Computed values

At the r2SCAN level, VMn₂P (space group Fm3̄m) shows a formation enthalpy of -0.3 eV per atom.
According to HSEsol, a sheet of SnBiSbTe4 (remark: doubtful) has an electron affinity (EA) of 4.4 eV.
According to r2SCAN, Ba4CoNbO8 (space group Cmmm) has a magnetization M of 0.0 Bohr magnetons per atom.
At the PBEsol level, ordered GaAs₀.₇₅Sb₀.₂₅ (space group P3m1) shows a formation enthalpy of -0.2 eV per atom.
At the DD-RSH-CAM with spin-orbit coupling level, CsSbO₂ (space group C2/c) shows an offset of the lowest direct gap above the band gap calculated with DD-RSH-CAM of 0.08 eV.
At the r2SCAN level, Li₃Al₂ (space group R3̄m) (in the unit cell of Li₃In₂) shows a room-temperature resistivity of 21 micro-ohm cm.
According to r²SCAN+rVV10, YB₃O₆ (space group C2/c) has a mass per unit volume of 3.81 g/cc, an E_hull (compound itself excluded from the hull) of 4 meV/atom and a cohesive energy Ec of 7.01 eV per atom.
At the r2SCAN level, YU₂S₂ (space group P3̄m1) shows a G-modulus of 55 GPa and an E of 141 GPa.
At the r2SCAN level, SiAsH (space group P3m1) shows a CBM effective mass of 0.28 m₀.
According to r²SCAN+rVV10, La₃BN (space group P3m1) has a mass per unit volume of 5.77 g/cc, an E_hull (compound itself excluded from the hull) of 284 meV/atom, a cohesive energy Ec of 5.28 eV per atom and a D(EF) of 0.61 per eV per atom.
According to r2SCAN, Ni₂BeH (space group I4mm) has a mass per unit volume of 7.00 g/cc, an E_hull (compound itself excluded from the hull) of 60 meV/atom, a cohesive energy Ec of 4.04 eV per atom and a D(EF) of 0.33 per eV per atom.
At the r2SCAN level, NiSbTe (space group P2₁3) shows a mass per unit volume of 8.02 g/cc, an E_hull (compound itself excluded from the hull) of 38 meV/atom, a cohesive energy Ec of 3.35 eV per atom and a D(EF) of 0.47 per eV per atom.
According to r2SCAN, GaBAs₂ (space group R3m) (under biaxial strain of -2.25% in the (0001) plane, other dimensions fixed) has a theoretical lowest direct band-gap energy E_dir of 0.817 eV.
At the PBEsol level, LaGa₂Al₂ (space group I4/mmm) shows an electrical resistivity anisotropy ratio (max/min) of 1.58, a phonon-limited resistivity along the most conductive direction at room temperature of 13.66 micro-ohm cm, a line resistivity at 8 nm linewidth and 300 K (square cross-section) of 25.8 micro-ohm cm and a phonon-limited resistivity–density product at room temperature of 98.5 μΩ cm g/cm³.
According to PBE, TaZr2NbN4 (space group P-6m2) (remark: doubtful: it includes the strain energy of another functional's geometry) has a formation enthalpy of -1.6 eV per atom.
According to PBE, CsCl-type NiBe has a mass per unit volume of 6.32 g/cc, an E_hull (compound itself excluded from the hull) of -149 meV/atom, a cohesive energy Ec of 4.71 eV per atom and a D(EF) of 0.57 per eV per atom. Experiment gives it a density of 6.252 g/cm³ (X-ray density).
According to r2SCAN, ZnMn₂S₄ (space group Fd3̄m) has a mass per unit volume of 3.90 g/cc, an E_hull (compound itself excluded from the hull) of 39 meV/atom, a cohesive energy Ec of 3.72 eV per atom and a D(EF) of 0.43 per eV per atom.
At the AM05 level, AgAl3 (space group P-3m1) shows a density of states within about 0.2 eV of the Fermi energy of 0.330 states/eV per atom and an avg. Fermi velocity vF of 10.73 10⁵ m/s.
According to PET-OMat, quasi-harmonic to first order, on a structure that the potential relaxed and DFT didn't, U3Rh2HgZn3 (space group P-62m) has a MLIP-predicted CLTE at room temperature, averaged over the three axes of 17.3 10⁻⁶/K, a Grüneisen γ (300 K, ML potential) of 2.45, a thermal pressure coefficient at room temperature from a machine-learning potential of 5.05 MPa/K, an αa(300 K) from a machine-learned interatomic potential of 21.3 10⁻⁶/K, an αb (300 K, MLIP) of 21.3 10⁻⁶/K and a MLIP-predicted c-axis CTE at room temperature of 9.3 10⁻⁶/K.
At the r²SCAN+rVV10 level, Sc₂InCl₂F₅ (space group I4/mmm) shows a formation enthalpy of -3.2 eV per atom.
According to r²SCAN+rVV10, BaPb2S3 (space group Immm) has a theoretical band gap of 1.9 eV.
At the PBE level, quartz (SiO₂) (space group P3₂21) (under biaxial strain of +2% in the (0001) plane, other dimensions fixed) shows a theoretical lowest direct band-gap energy E_dir of 5.853 eV. In experiments on unstrained SiO2 (P42/mnm), the optical gap is 8.75 eV (single crystal, 290 K, optical absorption threshold).
At the r2SCAN level, cubic PbZrO₃ shows a G_Hill of 85.79 GPa, a polycrystalline Young's modulus (Hill) of 220.7 GPa, a single-crystal elastic constant C11 of 331.5 GPa, a single-crystal elastic constant C12 of 92.24 GPa and a single-crystal elastic constant C44 of 68.50 GPa. When it is measured, the C11 is 180 GPa (cubic perovskite, single crystal, paraelectric phase, just above Tc, slightly clamped, Brillouin light scattering) and the C44 is 62.6 GPa (cubic perovskite, single crystal, paraelectric phase, close to the antiferroelectric transition temperature, Brillouin light scattering).
According to r2SCAN, AgAlSe₂ (space group P4̄m2) has an electron Fröhlich coupling constant α of 0.37, an electron Fröhlich polaron binding energy E_pol of 12.4 meV, a hole Fröhlich coupling constant α of 0.87, a Fröhlich polaron binding energy for holes of 29.5 meV, an average LO phonon energy of 34 meV and a clamped-ion dielectric constant ε∞ for polaron modeling of 6.12.
At the HSE06 level, AlGeSbO6 (space group P42nm) shows a theoretical Eg (direct) of 3.92 eV.
At the r²SCAN+U level, CuNi₃O₄ (space group I4/mmm) shows a highest magnetic moment on any atom of 1.66 Bohr magnetons, a magnetization of 0.00 T and a magnitude of the spin polarisation of the Fermi-level density of states of 0.0 %.
According to PBE, Na2H2SbCl (space group Pm) (at 3 GPa) has a mass per unit volume of 3.027 g/cc, a ⟨dNN⟩ of 2.128 Å, a minimum distance from Na to its nearest neighbors of 2.289 Å, a first-shell Na bond distance (max.) of 3.182 Å and a ΔV/V of -19.55 %.
According to r²SCAN+rVV10, SrPbP₂Se₆ (space group Pc) has a mass per unit volume of 5.23 g/cc, an E_hull (compound itself excluded from the hull) of 1 meV/atom and a cohesive energy Ec of 3.61 eV per atom.
According to r²SCAN+rVV10, Ba₂TiO₄ (space group I4/mmm) has a formation enthalpy of -3.3 eV per atom. Experimentally, Ba2TiO4 (P21/c) has a formation enthalpy of -2243 kJ/mol (298 K).
At the r2SCAN level, Ag3AuS2 (space group I4132) shows a high-frequency dielectric constant of 10.50, a min ω_opt(Γ) of 32 cm^-1 and a maximum phonon frequency ω_max at Γ (with NAC) of 308 cm^-1.
According to WC, Hf₄Ti₄Si₅ (space group Cmmm) (under biaxial strain of +3% in the (001) plane) has a theoretical band gap of 0.0 eV.
According to PBE0@PBE, the (110) surface of KI (space group Pm-3m) (12.3 Å film) has a theoretical band gap of 4.7 eV. As measured, bulk KI (rock salt, Fm-3m) has a band gap of 6.34 eV (mostly low-temperature values).